DFT results

Calculations on SrTiN$_{2}$ [R-3m, rhombohedral] with MS2 yield a volume of 12.8 Å³/atom.

With GGA-PBEsol, we obtain for Ca$_{3}$FeNb$_{2}$O$_{9}$ [P-3m1, trigonal] a volume of 12.2 Å³/atom.

With r²SCAN, we obtain for Zr4Zn2O [C2/m] a volume of 17.6 Å³/atom.

With HSEsol, we obtain for La$_{2}$Ir$_{3}$CuGa$_{4}$ [P-4m2, tetragonal] (ε$_{biax}$ = -2% in the (110) plane) a volume of 18.4 Å³/atom.

With r2SCAN+rVV10, we obtain for Ag$_{3}$AlP$_{2}$ [I-42d, tetragonal] a volume of 18.0 Å³/atom.

With mBEEF, we obtain for ordered Ba$_{0.75}$Ca$_{0.25}$Se [Cmmm, orthorhombic] a volume of 34.6 Å³/atom.

Calculations on La$_{3}$Rh$_{3}$Ga [Cmcm, orthorhombic] with r²SCAN yield a volume of 22.7 Å³/atom.

With DFT-LDA, we obtain for Pb$_{3}$CdSe$_{4}$ [Amm2, orthorhombic] a volume of 25.6 Å³/atom.

As measured, PdPtF6 (R-3) has a volume of 13.11 Å³/atom (diffraction). Calculations on PdPtF6 [P21/c] with r²SCAN yield a volume of 13.6 Å³/atom.

Calculations on MnScSn$_{2}$Te$_{5}$ [Cmc2$_{1}$, orthorhombic] with r2SCAN+rVV10 yield a volume of 31.2 Å³/atom.

Calculations on Ti$_{3}$MoAl$_{2}$ [P-3m1, trigonal] with GGA-PBEsol yield a volume of 15.6 Å³/atom.

With r2SCAN+rVV10, we obtain for ordered Ta$_{0.25}$Nb$_{0.75}$Se$_{2}$ [R-3m, rhombohedral] a volume of 22.6 Å³/atom.

In the lab, AgIn2 (I4/mcm) shows a volume of 22.17 Å³/atom (diffraction). With DFT-LDA, we obtain for AgIn$_{2}$ [Fm-3m, cubic] a volume of 22.5 Å³/atom.

In the lab, CaO (Fm-3m) shows a volume of 13.95 Å³/atom (298 K, diffraction). With r²SCAN, we obtain for calcium oxide a volume of 13.8 Å³/atom.

With r2SCAN+U, we obtain for Cu$_{3}$GeSi$_{2}$O$_{9}$ [P2$_{1}$/m, monoclinic] a volume of 11.8 Å³/atom.

With r2SCAN+rVV10, we obtain for K$_{2}$MgInCl$_{6}$ [R-3m, rhombohedral] a volume of 29.4 Å³/atom.

With r²SCAN, we obtain for ScHfGa$_{4}$ [Immm, orthorhombic] a volume of 17.1 Å³/atom.

Calculations on Ti$_{3}$Pd$_{3}$Ge$_{2}$Si [P-62m, hexagonal] with GGA-PBEsol yield a volume of 14.9 Å³/atom.

With PET-MAD-S 1.6+D3(BJ) (machine-learned potential), we obtain for MgCd$_{2}$S$_{2}$Se [Imm2, orthorhombic] (at 3 GPa) a volume of 24.0 Å³/atom.

Measurements on MnS (F-43m) at ambient pressure find a volume of 21.95 Å³/atom (diffraction). Calculations on gamma-manganese sulfide (at 1.5 GPa) with GGA-PBEsol (remark: not the ground state) yield a volume of 20.6 Å³/atom.

In experiments on KNbO3 (P4mm), the volume is 12.98 Å³/atom (diffraction). With DFT-LDA, we obtain for rhombohedral potassium niobate a volume of 12.4 Å³/atom.

Calculations on dichlorodifluoromethane [Fdd2, orthorhombic] (at 3 GPa) with SevenNet-l3i5+D3(BJ) (machine-learned potential) (remark: doubtful: it relaxed to a cell whose proportions differ from the given one's by over 8%) yield a volume of 16.3 Å³/atom.

With r2SCAN+U, we obtain for Ra$_{2}$MnPuO$_{6}$ [Fmmm, orthorhombic] a volume of 15.2 Å³/atom.

With r²SCAN, we obtain for Ag$_{2}$InTe$_{3}$ [Imm2, orthorhombic] a volume of 32.9 Å³/atom.

With r2SCAN+D4, we obtain for In(OH)3 [R-3] a volume of 9.0 Å³/atom.

With r²SCAN, we obtain for Sc4C7 [P21/c] a volume of 11.8 Å³/atom.

Calculations on Fr$_{2}$RbTaPo$_{4}$ [I-42m, tetragonal] with r2SCAN+rVV10 yield a volume of 48.9 Å³/atom.

With r²SCAN, we obtain for PdCu$_{3}$Ga$_{3}$ [P6$_{3}$/m, hexagonal] a volume of 13.5 Å³/atom.

With r2SCAN+rVV10, we obtain for CaAuMnSi2 [I-4m2] a volume of 18.1 Å³/atom.

Experiment gives unstrained SiC (8-layer polytype, P63mc) a volume of 10.34 Å³/atom (diffraction). Calculations on 8H-silicon carbide [P6$_{3}$mc, hexagonal] (-1.5% strain applied along the [1-100] axis) with r²SCAN yield a volume of 10.2 Å³/atom.

Calculations on Hf2BC [Cmcm] with r²SCAN yield a volume of 12.8 Å³/atom.

Calculations on SrMg2RuGa [P4/mmm] with r²SCAN yield a volume of 24.2 Å³/atom.